Calculated properties

r2SCAN0 run on tetragonal CsPb2Br5 (space group I4/mcm), on the r2SCAN+rVV10 structure finished: theoretical least direct gap = 5.08 eV
r2SCAN+rVV10 and r2SCAN run on As₂SO₆ (space group P2₁2₁2) finished: hole Frohlich coupling = 4.48, hole polaron binding = 262 meV, hole polaron mass = 5.9 m_e, mean longitudinal polar phonon = 55 meV
r2SCAN with HSE06 band edges run on monoclinic double perovskite Sr₂CaMoO₆, N atom occupying an O lattice site, at (0.36, 0.23, 0.05) on a 4e lattice site (remark: further charges may be stable) finished: transition level above valence band (+3/+2) = 1.02 eV, transition level below conduction band (+3/+2) = 2.76 eV, transition level above valence band (+2/-1) = 2.02 eV, transition level below conduction band (+2/-1) = 1.77 eV
HSE03 run on L21 HoCu₂In finished: theoretical band gap = 0.00 eV
HSE06 run on SrPb₄Se₄S (space group Immm) finished: theoretical smallest direct gap = 1.409 eV
HSE06 run on BN (space group F4̄3m), C atom occupying a B lattice site complexed with an O atom occupying a N lattice site finished: net spin moment (charge +2) = 0 μB, net spin moment (charge +1) = 1 μB, net spin moment (charge 0) = 0 μB, net spin moment (charge -1) = 1 μB
r²SCAN run on Heusler Ru₂MnSn finished: net magnetic moment = 0.00 μB/atom
r2SCAN+SOC run on CaMgNi₁₀ (space group Pmmm) finished: magnetic anisotropy constant = 0.93 MJ/m³, magnetic anisotropy energy = 0.090 meV per magnetic atom, magnetic anisotropy field = 6.0 T, magnetic hardness parameter = 2.78, bound on the energy product = 30 kJ/m³, spin magnetisation = 0.39 T
r2SCAN+rVV10 run on 6R-PbI₂, temperature: 300 K finished: lattice thermal conductivity = 0.83 W/(m K), isotopically pure lattice thermal conductivity = 0.83 W/(m K), lattice thermal conductivity in 100 nm grains = 0.65 W/(m K), lattice thermal diffusivity = 0.87 mm²/s, isochoric heat capacity = 0.96 MJ/(m³ K), heat capacity weighted anharmonic linewidth percent of frequency = 4.4
r2SCAN+D3 run on amorphous Ge40Si14Se24.4Te21.6 (remark: a learned potential made the glass) finished: formation energy = -0.032 eV/atom
r2SCAN+rVV10 run on C2H3AgN4 (space group C2/c) finished: energy above hull = 287 meV/atom, cohesive energy = 4.37 eV/atom, density = 3.17 g/cm³
r2SCAN+rVV10 run on ZrCoBi(110) covered by Mo₂GaC(101̄0) (remark: this method failed a lab check: work of separation) finished: work of separation = 1.91 J/m²
HSE06 run on (112̄0) V₂AlC surface (space group R3m), t_film = 8.6 Å finished: theoretical band gap = 0.00 eV; vs expt.: bulk V2AlC (MAX phase, P63/mmc): band gap 0 eV (a metal, no gap)
HSE06 run on Dy3TaO7 (space group C2221) finished: bulk modulus in HSE06 = 153 GPa, shear modulus in HSE06 = 90 GPa, Young's modulus in HSE06 = 226 GPa
r²SCAN run on Ba2Nb2O7 (space group Cmc21) finished: powder d = 4.42 pm/V, largest d with pump and harmonic polarised alike = 7.36 pm/V, Miller ratio = 0.111 pm/V
r²SCAN run on 14H-SiC (space group P3m1) finished: energy above hull = 0.0 meV/atom, cohesive energy = 6.44 eV/atom, density = 3.22 g/cm³; vs expt.: SiC (phase not stated): cohesive energy 6.34 eV per atom; SiC (α, P63mc): density 3.2 g/cm³ (ceramic, sintered)
r²SCAN run on Bi₂WO₆ (space group C2/m) finished: formation energy = -1.82 eV/atom; vs expt.: Bi2WO6 (Pca21): formation enthalpy -1441 kJ/mol (oxide-melt solution calorimetry)
r²SCAN run on zincblende GeSi finished: gap slope with pressure = -17.9 meV/GPa, theoretical gap slope with log volume = 1.51 eV, theoretical least direct gap slope with log volume = -11.0 eV, hydrostatic bulk modulus = 84.4 GPa
r2SCAN+rVV10 run on Ba₄SnSb₄ (space group P4₂/nmc), temperature: 600 K finished: lattice thermal conductivity within one 100 nm grain (a) = 0.54 W/(m K), lattice thermal conductivity within one 100 nm grain (b) = 0.54 W/(m K), lattice thermal conductivity within one 100 nm grain (c) = 0.45 W/(m K)
HSE06 run on RuAgP (space group F4̄3m) finished: theoretical band gap = 0.00 eV
r²SCAN run on PbNp₂O₈ (space group C2/m) finished: formation energy = -2.33 eV/atom
r²SCAN run on PuOs₂Si₂ (space group I4/mmm) finished: interband ε2 (3 eV) = 13, interband ε2 (5 eV) = 9.3
r2SCAN+rVV10 with HSE06 band edges run on BaHfN₂(001) on top of Ge(100) finished: valence offset (film less substrate) = -2.16 eV, conduction offset (film less substrate) = -0.692 eV
r²SCAN run on Ni₁₄CuZn (space group Amm2) finished: states at the Fermi level per eV per atom of its element (Ni 3d) = 1.06, states at the Fermi level per eV per atom of its element (Cu 3d) = 0.24, states at the Fermi level per eV per atom of its element (Zn 3d) = 0.013